{"formula": "Cu4 Dy4 K2 S9", "sg": "C2/m", "xc": "HSE06 hybrid DFT", "remark": "4f levels left out", "calculated E_gap [eV]": 1.8}
{"formula": "V12As3P", "sg": "Fm-3", "xc": "BLYP", "calculated E_gap [eV]": 0.0}
{"formula": "EuGdAlO4", "sg": "I4mm", "xc": "HSE06 hybrid DFT", "calculated E_gap [eV]": 1.1}
{"formula": "Li3 Pa1 S8 Y3", "sg": "R3̄m", "xc": "HSE06 hybrid DFT", "calculated E_gap [eV]": 1.5}
{"formula": "C₁₀H₂₄ClGaN₂O₂", "sg": "P1̄", "xc": "HSE06 hybrid DFT", "calculated E_gap [eV]": 6.3}
{"formula": "F6 Na1 Ta1", "sg": "Fm3̄m", "case": "biaxially strained by +3% in the (111) plane", "xc": "DFT-LDA", "calculated E_gap [eV]": 6.4}
{"formula": "Ag1 Ir1 Pt2", "sg": "R3̄m", "xc": "HSE06 hybrid DFT", "calculated E_gap [eV]": 0.0}
{"formula": "Cl8 Li2 Pb1 Pu1", "sg": "P1̄", "xc": "r2SCAN+rVV10", "calculated E_gap [eV]": 0.8}
{"formula": "Pb3 Se3 Sn1 Te1", "sg": "R3m", "xc": "HSEsol", "calculated E_gap [eV]": 0.4}
{"formula": "α-CuGaO₂", "case": "under +1.12% shear between [11̄00] and [0001]", "xc": "HSE06 hybrid DFT", "remark": "doubtful: the k-points may have missed a band edge, or a crossing of bands", "calculated E_gap [eV]": 2.4, "experiment": "unstrained CuGaO2 (R-3m): band gap 2.55 eV (powder, optical absorption)"}
{"formula": "Ca2In3GaTe8", "sg": "Pm", "case": "+2.4% biaxial strain in the (010) plane", "xc": "evGW0@r2SCAN", "calculated E_gap [eV]": 1.8}
{"formula": "chalcopyrite CdSnP₂", "sg": "I4̄2d", "xc": "OFR2", "calculated E_gap [eV]": 0.5, "experiment": "band gap 1.17 eV"}
{"formula": "Cu2 S1 Se3 Si1 Zn1", "sg": "P1", "xc": "HSE06 hybrid DFT", "calculated E_gap [eV]": 2.1}
{"formula": "wurtzite-stannite Cu₂ZnSiS₄", "xc": "revPBE", "calculated E_gap [eV]": 1.2, "experiment": "band gap 3.04 eV (orthorhombic, wurtzite-derived)"}
{"formula": "SrI2", "sg": "P-62m", "xc": "DD-RSH-CAM+SOC", "calculated E_gap [eV]": 4.6}
{"formula": "Al1 B5 N6", "sg": "P3m1", "case": "under 2.5 GPa", "xc": "DFT-LDA", "calculated E_gap [eV]": 3.2}
{"formula": "Ge1 O9 Rb2 Si3", "sg": "P6₃/m", "xc": "HSE06 hybrid DFT", "calculated E_gap [eV]": 6.3}
{"formula": "S2 Se4 Ta1 V2", "sg": "P3m1", "xc": "HSE06 hybrid DFT", "calculated E_gap [eV]": 0.0}
{"formula": "Au4 Pd1 Y1", "sg": "F4̄3m", "xc": "r2SCAN meta-GGA", "calculated E_gap [eV]": 0.0}
{"formula": "Nb2Sn", "sg": "I4/mmm", "case": "(001) surface, 13.6 Å film", "xc": "HISS", "calculated E_gap [eV]": 0.0}
{"formula": "Ag1 Bi1 Rb2", "sg": "Cmcm", "xc": "HSE06 hybrid DFT", "calculated E_gap [eV]": 1.1}
{"formula": "β-TiCl₃", "xc": "HSE06 hybrid DFT", "calculated E_gap [eV]": 2.5}
{"formula": "black As", "xc": "r2SCAN+rVV10", "calculated E_gap [eV]": 0.0, "experiment": "band gap 0.29 eV (quoted from a scanning tunnelling study)"}
{"formula": "Pb15 Se16 Sr1", "sg": "Im3̄m", "xc": "HSE06 hybrid DFT", "calculated E_gap [eV]": 0.8}